Simulation summary

BIBO (bismuth triborate)
functional: r2SCAN shifted to the HSE06 gap + spin-orbit coupling
n_∞: 1.82
high-frequency dielectric constant: 3.33
RI at 589 nm: 1.86
long-wavelength refractive-index anisotropy: 0.131
birefringence (λ = 589 nm): 0.142
Abbe number (ν_d): 35
measured: refractive index 1.757 (single crystal, at 1064 nm, least principal value, 298 K), electronic permittivity 2.9 (monoclinic, single crystal, along b, 300 K, polarized IR reflectivity)

(CF₄)(SF₄) (Cmc2₁, no. 36)
functional: HSE06+D3
theoretical smallest valence-to-conduction band separation at the same k-point: 7.08 eV
density: 1.98 g/cm3
energy above the convex hull of competing phases: 38 meV/atom

TiWN₂ (P4₁, no. 76)
functional: DFT-r2SCAN
density: 11.03 g/cm3
E_coh: 6.75 eV atom⁻¹

alpha-ferric oxide, at 5 GPa
functional: vdW-DF-cx
remark: doubtful: the result may owe much to the strain of another method's geometry
theoretical band gap: 0.00 eV
measured: Fe2O3 (hematite, R-3c) at ambient pressure: band gap 2.2 eV (direct)

Zn₂Ni₃In (R3̄m, no. 166)
functional: mBEEF
remark: doubtful: it includes the strain energy of another functional's geometry
formation enthalpy: 0.06 eV atom⁻¹

La₅Ta₂O₁₂ (C2/m, no. 12)
functional: DFT-r2SCAN
net magnetization: 0.00 μ_B/atom

Mg(OH)F (magnesium hydroxyfluoride) (Pnma, no. 62), at a temperature of 300 K
functional: DFT-r2SCAN
phonon frequency at 90% of cumulative κ_lat (grain size 100 nm): 283 1/cm

CaYAu₂Ga₄ (Amm2, no. 38)
functional: DFT-r2SCAN
λ: 0.261
electronic mean free path ℓ at 300 K: 11.97 nm